DFT results

At the r2SCAN+D4 level, TaNi3 (P21/m) shows an energy of formation of -0.33 eV per atom.
Measurements on Y3Fe5O12 (Ia-3d) find a volume of 11.84 Å³/atom (diffraction). At the r2SCAN+U level, yttrium iron garnet (Ia-3d) shows a volume of 11.9 Å³ per atom.
At the r2SCAN-L level, VPt3 (Pm-3m) (+2% equibiaxial strain in (001)) shows a calculated band gap of 0.00 eV.
According to r²SCAN, LaMn2Si3 (Cmcm) has a resistivity times mean free path along worst axis of 58.3 ×10⁻¹⁶ Ω m².
According to r²SCAN, LaYSb2O8 (I-4) has an electron Frohlich coupling of 2.21, an electron polaron binding of 120 meV, an electron polaron mass of 0.70 m_e and a mean longitudinal polar phonon of 53 meV.
At the r2SCAN+U+rVV10 level, CuMnI4 (I-4) shows an electrons per atom (filled shells, Cu 3d) of 9.7, a band centre from the Fermi level (filled shells, Cu 3d) of -1.95 eV, an electrons per atom (filled shells, Mn 3d) of 5.2, a band centre from the Fermi level (filled shells, Mn 3d) of -4.06 eV, an electrons per atom (filled shells, I 5p) of 5.4 and a band centre from the Fermi level (filled shells, I 5p) of -2.12 eV.
At the r2SCAN+U level, orthorhombic lanthanum chromium oxide shows an elastic constant (C11) of 292 GPa, an elastic constant (C12) of 90.3 GPa, an elastic constant (C13) of 141 GPa, an elastic constant (C22) of 330 GPa, an elastic constant (C23) of 131 GPa and an elastic constant (C33) of 331 GPa.
According to r2SCAN with spin–orbit coupling, hexagonal Cs2NaFeF6 (R-3m) has a magnetic anisotropy constant of -0.045 MJ/m³ and a magnetic anisotropy energy of -0.049 meV per magnetic atom.
According to r²SCAN, Er3Au3Sb4 (I-43d) has a field gradient Vzz (Sb) of -23.0 ×10²¹ V/m², a field gradient's asymmetry (Sb) of 0.00, a quadrupole coupling size (Sb) of 302 MHz and a highest NQR line (Sb) of 90.5 MHz.
According to r²SCAN, Pd5AlSb (P4/mmm) has a states at the Fermi level per eV per atom of its element (Pd 4d) of 0.17, a states at the Fermi level per eV per atom of its element (Al 3p) of 0.26, a states at the Fermi level per eV per atom of its element (Sb 5s) of 0.045 and a states at the Fermi level per eV per atom of its element (Sb 5p) of 0.43.
At the r²SCAN level, wurtzite-stannite copper cadmium germanium selenide shows a bulk modulus of 63 GPa.
At the HSE06 level, the (110) face of ZnBeO2 (I-42d) (O termination above ZnBe, from the bulk band edges) shows a surface electron affinity of 2.82 eV.
At the PBEsol level, CsK2RbAu2P2 (Pm) shows an energy of formation of -0.45 eV per atom.
According to r²SCAN, W2MoMn5B2 (P4/mbm) has a field gradient Vzz (B) of -0.65 ×10²¹ V/m², a field gradient's asymmetry (B) of 0.25, a quadrupole coupling size (B) of 0.640 MHz and a highest NQR line (B) of 0.323 MHz.
At the HISS level, a film with its surfaces parallel to the (100) planes of dinickel silicide (approximately 8 Å thick, with Pd on the outermost Ni sites) shows a calculated band gap of 0.00 eV.
At the r²SCAN level, the (0001) surface of Ba6PdCu (P-31c) (ending in 3 Ba over Pd) shows a work function of 2.45 eV.
At the r²SCAN level, ZrPd6In5 (Immm) shows an interband ε2 (3 eV) of 10 and an interband ε2 (5 eV) of 8.6.
According to r2SCAN+rVV10, MnSbSe2I (C2/m) has an energy above hull of 0.0 meV/atom, a cohesive energy of 3.22 eV/atom, a density of 5.69 g/cm³ and a formation energy with spin-orbit coupling of -0.585 eV/atom.
According to r2SCAN+rVV10, cubic Na(100) on cubic Ge(110), coincidence cell 4 (remark: this method failed a lab check: work of separation) has a work of separation of 1.42 J/m².
According to r²SCAN, MgPd2Zn2Ga2 (R-3m) has a field gradient Vzz (Mg) of 0.19 ×10²¹ V/m², a field gradient's asymmetry (Mg) of 0.00, a quadrupole coupling size (Mg) of 0.897 MHz, a highest NQR line (Mg) of 0.269 MHz, a field gradient Vzz (Pd) of 2.82 ×10²¹ V/m² and a field gradient's asymmetry (Pd) of 0.00.
At the HSE06 level, Al on Zn's site in Y2ZnSe4 (Fd-3m) shows a transition level above valence band (+1/0) of 1.04 eV and a transition level below conduction band (+1/0) of 0.01 eV.
At the r²SCAN level, Y11Rh4Ga9 (Cmmm) shows a states at the Fermi level of 0.48 per eV per atom.
At the r2SCAN+rVV10 level, C16H16CdN6O8 (P-1) shows a nearest neighbours (C–H) of 1.08 Å, a nearest neighbours (O–N) of 1.24 Å, a nearest neighbours (C–O) of 1.25 Å, a nearest neighbours (C–N) of 1.33 Å, a nearest neighbours (C–C) of 1.38 Å and a nearest neighbours (Cd–O) of 2.30 Å.
At the r2SCAN with spin–orbit coupling level, YbCdSn (P-62m) (remark: The undoped crystal's own electrons and holes change the coefficient by 10 μV/K or more up to 10²¹ per cm³ at 300 K, up to 10²¹ at 600 K and up to 10²¹ at 900 K, and the second set's often at heavier doping and lower temperature too. Those values, of which some even have their sign reversed, hang on the overlap, and on giving electrons and holes the same relaxation time. r2SCAN can close a real gap) shows a undoped conductivity over relaxation time (a, 300 K) of 16 ×10¹⁸ per Ω m s, a undoped conductivity over relaxation time (a, 600 K) of 53 ×10¹⁸ per Ω m s, a undoped conductivity over relaxation time (a, 900 K) of 85 ×10¹⁸ per Ω m s, a undoped conductivity over relaxation time (c, 300 K) of 26 ×10¹⁸ per Ω m s, a undoped conductivity over relaxation time (c, 600 K) of 74 ×10¹⁸ per Ω m s and a undoped conductivity over relaxation time (c, 900 K) of 120 ×10¹⁸ per Ω m s.